Values from experiment

By experiment, one obtains for MnC2ON9H3 (P21/c, 64 atoms per cell, 293 K, diffraction) a unit cell volume of 658 Å³.
By experiment, one obtains for FeTe (P4/nmm, 4 atoms per cell, powder XRD) a unit cell volume of 92.1 Å³.
By experiment, one obtains for C4H9O2NBr2 (P212121, 72 atoms per cell, 153 K, diffraction) a unit cell volume of 863.2 Å³.
Measurements on GdRh3 (CeNi3 type, P63/mmc, 24 atoms per cell, high-temperature form) yield a unit cell volume of 413 Å³.
Measurements on BaMoO4 (tetragonal, I41/a, Z = 4) yield a unit cell volume of 399.2 Å³.
By experiment, one obtains for Tl3PbCl5 (P41, Z = 4, diffraction) a unit cell volume of 1064 Å³.
By experiment, one obtains for Cu3AsS4 (luzonite, I-42m, Z = 2) a unit cell volume of 292 Å³.
By experiment, one obtains for YCu3Mn4O12 (cubic perovskite-like, Im-3, Z = 2, X-ray powder diffraction) a unit cell volume of 381.6 Å³.